DFT results

Ti [Pm-3n] was studied in PBEsol+DMFT, where its electronic specific heat coefficient C_el/T equals 11.96 mJ/(mol K²). As measured, Ti (α, A3, P63/mmc) has a Sommerfeld coefficient of 3.3 mJ/(mol K²).
Ni2 Pd1 Rh2 [Immm] was studied in PBEsol+DMFT, where its electronic specific heat coefficient C_el/T equals 35.315 mJ/(mol K²).
Within PBEsol+DMFT, Mo1 Si1 Zr1 [Pnma] is found to have an electronic specific heat coefficient C_el/T of 3.960 mJ/(mol K²).
Within PBEsol+DMFT, a sheet of Co2AsTe2 (two layers, turned 180°, Te over Te) is found to have an electronic specific heat coefficient C_el/T of 8.210 mJ/(mol K²).
Within PBEsol+DMFT, Nb1 O3 Sr1 [R-3m] is found to have an electronic specific heat coefficient C_el/T of 4.110 mJ/(mol K²).
Co3 Ir1 [Imm2] (+1.6% biaxial strain in the (001) plane) was studied in PBEsol+DMFT, where its electronic specific heat coefficient C_el/T equals 47.52 mJ/(mol K²).
Hf1 Ni1 Pt1 Zn1 [F-43m] was studied in PBEsol+DMFT, where its electronic specific heat coefficient C_el/T equals 6.200 mJ/(mol K²).
N4 Ti2 V1 Zr1 (11-20) [R-3m] (4.5 Å film) was studied in PBEsol+DMFT, where its electronic specific heat coefficient C_el/T equals 12.240 mJ/(mol K²).
Within PBEsol+DMFT, As1 Co1 Sc2 [Amm2] (+2.4% biaxial strain in the (010) plane, other dimensions held) is found to have an electronic specific heat coefficient C_el/T of 7.804 mJ/(mol K²).
Cr1 Hf1 N1 [P4/nmm] was studied in PBEsol+DMFT, where its electronic specific heat coefficient C_el/T equals 5.256 mJ/(mol K²).
Within PBEsol+DMFT, Co1 Ge1 Ti1 [P-62m] is found to have an electronic specific heat coefficient C_el/T of 8.451 mJ/(mol K²).
Ga1 Ir1 Ti1 [P63/mmc] was studied in PBEsol+DMFT, where its electronic specific heat coefficient C_el/T equals 5.199 mJ/(mol K²).
Al1 Fe2 Si1 (110) [P4/mmm] (11.8 Å film) was studied in PBEsol+DMFT, where its electronic specific heat coefficient C_el/T equals 24.960 mJ/(mol K²).
ordered Zr0.5Ti0.5TaGe [I4mm] was studied in PBEsol+DMFT, where its electronic specific heat coefficient C_el/T equals 3.720 mJ/(mol K²).
HfNb2Pt [P42/mmc] (on the lattice of TiNb2Pt) was studied in PBEsol+DMFT, where its electronic specific heat coefficient C_el/T equals 5.952 mJ/(mol K²).
rhombohedral perovskite LaNiO3 (+2.4% uniaxial strain along [1-100]) was studied in PBEsol+DMFT, where its electronic specific heat coefficient C_el/T equals 9.400 mJ/(mol K²). Measurements on LaNiO3 (R-3c) find a Sommerfeld coefficient of 11.7 mJ/(mol K²) (on a single crystal).